Computed values

Calculations on orthorhombic TiWP (space group Pmmn) with DFT-PBEsol yield a lowest zone-centre optic mode frequency (negative when imaginary) of 74.85 cm^-1, a λ<sub>ep</sub> of 0.712 and an electron mean free path (EMFP) at room temperature of 2.640 nm.
With hybrid DFT (HSE06), we obtain for Ga4PN2Sb (space group Pm) (remark: without LO-TO splitting) a top zone-centre optical mode of 588 cm^-1.
Calculations on orthorhombic Al1 S5 Sc1 Sr2 (space group Cmc21) with DFT (r2SCAN) yield an E<sub>form</sub> of -2.1 eV per atom.
With r²SCAN+rVV10, we obtain for monoclinic C<sub>2</sub>H<sub>10</sub>GaN (space group C2/c) a bulk/shear modulus ratio of 1.74, a longitudinal acoustic velocity of 3.07 km/s, a transverse elastic wave velocity v<sub>t</sub> of 1.75 km/s, a Debye velocity of 1.95 km/s, a T<sub>D</sub> of 279 K and a minimal lattice thermal conductivity (k<sub>min</sub>) of 0.85 W/m·K.
Calculations on Mg2PdSi2 (space group P4/mbm) with DFT (r2SCAN) yield an average imaginary part of the interband relative permittivity (800–2500 nm) of 6.3.
With r²SCAN+U, we obtain for olivine MgFeSiO<sub>4</sub> (at T = 600 K) an a-axis lattice thermal conductivity of a single 100 nm grain of 1.9 W/m·K, a κ<sub>L</sub> along b in a single 100 nm grain of 4.0 W/m·K and a lattice thermal conductivity along the c axis within a single 100 nm grain of 3.8 W/m·K.
Calculations on a native Ca interstitial in antiperovskite Ca<sub>3</sub>BiN (space group Pm-3m) with hybrid DFT (HSE06) (remark: further charges may be stable) yield an E(+1/+2) - E<sub>VBM</sub> of 1.02 eV, an E<sub>CBM</sub> - E(+1/+2) of 0.03 eV, an E(0/+1) - E<sub>VBM</sub> of 1.05 eV and an E<sub>CBM</sub> - E(0/+1) of 0.00 eV.
With r²SCAN+rVV10, we obtain for monoclinic C<sub>5</sub>FeO<sub>5</sub> (space group C2/c) a cell volume per atom of 15 A^3/atom. Experimentally, it has a volume of 16.01 Å³/atom (diffraction).
Calculations on tetragonal Mn<sub>2</sub>As (dimanganese arsenide) (space group P4/nmm) with DFT (r2SCAN) (remark: the magnetic order is undecided) yield a magnetic moment per atom of 0.0 μB/atom.
Calculations on triclinic CaBiO(PO<sub>4</sub>) (space group P-1) (at T = 600 K) with DFT (r2SCAN) yield a phonon frequency at which cumulative κ<sub>lat</sub> reaches 50% of the total of 43 cm^-1 and a phonon frequency at which cumulative κ<sub>lat</sub> reaches 90% of the total of 274 cm^-1.
Calculations on triclinic C<sub>4</sub>H<sub>10</sub>CaN<sub>8</sub>O<sub>6</sub> (space group P-1) with r²SCAN+rVV10 yield a bulk/shear modulus ratio of 2.59, a longitudinal acoustic velocity of 5.03 km/s, a transverse elastic wave velocity v<sub>t</sub> of 2.54 km/s, a Debye velocity of 2.85 km/s, a T<sub>D</sub> of 408 K and a minimal lattice thermal conductivity (k<sub>min</sub>) of 1.3 W/m·K.
Calculations on C6H6CoNO3P (space group P-1) with r²SCAN+rVV10 yield an electron effective mass at 17° from the b axis of 1.2 m_e and an electron effective mass in a direction tilted 12 degrees from the a axis of 2.9 m_e.
Calculations on trigonal Rb<sub>2</sub>KRhCl<sub>6</sub> (space group P-3m1) with r²SCAN+rVV10 yield an E<sub>hull</sub> of 28 meV per atom, an E<sub>coh</sub> per atom of 3.39 eV per atom and a D<sub>calc</sub> of 2.78 g/cm^3.
With OFR2, we obtain for Y2NiN2 (space group I4/mmm) a calculated bandgap of 0.0 eV.
Calculations on Nb6CoRu (space group Pm-3) with DFT (r2SCAN) yield an average cobalt spin moment with its induced spin polarisation included of 1.08 μB.
With r²SCAN+U+rVV10, we obtain for FeC2O4·2H2O (space group C2/c) a cell volume per atom of 9 A^3/atom. In the lab, it shows a volume of 9.97 Å³/atom (293 K, diffraction).